Simulation summary

Compound; Symmetry; Case; lab value; Theory; Remark; Result
TaCl4F; No. 82; -; -; r2SCAN+rVV10; -; calculated band gap 3.44 eV
wurtzite CdS; -; -; volume 25.12 Å³/atom (diffraction); r²SCAN; -; volume 25.4 Å³/atom
HgBe3S2Se2; No. 25; ε_biax = +0.8% in the (001) plane; -; GGA-PBEsol; -; static relative permittivity 13.1
NH4CrF4; No. 135; -; -; r2SCAN+U+rVV10; -; "E_hull 0.0 meV per atom; calculated density 2.81 g/cm^3"
Sc5O7; No. 2; -; -; r²SCAN; -; volume 12.3 Å³/atom
FeRh4Al5; No. 123; -; -; r²SCAN; -; "3d orbital population per Fe atom (occupied states) 7.2; barycentre of the filled part of the Fe 3d band referenced to the Fermi energy -1.25 eV; 4d orbital population per Rh atom (occupied states) 8.5; barycentre of the filled part of the Rh 4d band referenced to the Fermi energy -3.38 eV; 3p orbital population per Al atom (occupied states) 2.1; barycentre of the filled part of the Al 3p band referenced to the Fermi energy -4.46 eV"
TaAl2W3; No. 123; -; -; PET-OMat-S (machine-learned potential); -; volume 16.1 Å³/atom
stannite CuZn2GaSe4; I-42m; N on Se's site; -; r2SCAN with HSE06 band edges; -; "transition level ε(0/-) measured from the VBM 0.06 eV; transition level ε(0/-) measured down from the CBM 1.74 eV"
K2ReOCl5; Pnma; (100) surface, ending in half a plane of Cl over Cl, from the bulk band edges; -; r2SCAN+rVV10; -; conduction band minimum below the vacuum level 4.57 eV
ScPtAuCu; Pmmm; -; -; SevenNet-0 (machine-learned potential); -; volume 16.2 Å³/atom
Mg2B24C; P-4n2; Mg vacancy, site 2c at 0 0.5 0.25, in the growth that favours it most; -; r2SCAN with HSE06 band edges; further charges may be stable; "formation energy (charge -1, Fermi level at VBM) 2.39 eV; formation energy (charge -2, Fermi level at VBM) 2.60 eV"
BaAl2(P2O7)2; No. 2; Mg incorporated on the Al sublattice (MgAl), at the allowed chemical potentials that minimize its formation energy; -; r2SCAN with HSE06 band edges; further charges may be stable; defect formation energy E^f for a mid-gap Fermi level -0.30 eV